formula, source, cell volume V
"Bi2TeIClO8 (Cc, 104 atoms per cell, 293 K, diffraction)", experimental, "1698 Å³, or 16.33 Å³ per atom"
"CsMnBr3 (P63/mmc, 10 atoms per cell, powder X-ray diffraction)", experimental, "327.6 Å³, or 32.76 Å³ per atom"
"K2GeF6 (cubic, Fm-3m, 36 atoms per cell)", experimental, "583.6 Å³, or 16.21 Å³ per atom"
"C12H12CdCl2N2O2 (P-1, 31 atoms per cell, 297 K, diffraction)", experimental, "311.3 Å³, or 10.04 Å³ per atom"
"Fe2Cu3Se6O18 (P21/c, 58 atoms per cell, 293 K, diffraction)", experimental, "768.1 Å³, or 13.24 Å³ per atom"
"TlAuF6 (P41212, 64 atoms per cell, diffraction)", experimental, "913.4 Å³, or 14.27 Å³ per atom"
"C10H8Cl2Fe (C2/c, Z = 4, 173 K, diffraction)", experimental, "911.3 Å³, or 10.85 Å³ per atom"
"RbCl (Fm-3m, 8 atoms per cell, X-ray powder diffraction)", experimental, "286.4 Å³, or 35.80 Å³ per atom"
"Ba2MgWO6 (Fm-3m, 40 atoms per cell, 295 K, X-ray diffraction)", experimental, "538.3 Å³, or 13.46 Å³ per atom"
"PuAl2 (Cu2Mg type, Fd-3m, Z = 8, Pu-rich)", experimental, "481.5 Å³, or 20.06 Å³ per atom"
"CuCr2Se4 (spinel, Fd-3m, 56 atoms per cell)", experimental, "1112 Å³, or 19.86 Å³ per atom"
"LaIr2 (Fd-3m, 24 atoms per cell, diffraction)", experimental, "454 Å³, or 18.92 Å³ per atom"
"ThO2 (thorianite, fluorite type, Fm-3m, 12 atoms per cell)", experimental, "175.2 Å³, or 14.60 Å³ per atom"
"CuGaTe2 (chalcopyrite, I-42d, Z = 4)", experimental, "431.7 Å³, or 26.98 Å³ per atom"
"In (bct, I4/mmm, 2 atoms per cell, 293 K)", experimental, "52.29 Å³, or 26.14 Å³ per atom"
"Zr2SnC (MAX phase, P63/mmc, Z = 2)", experimental, "141.6 Å³, or 17.70 Å³ per atom"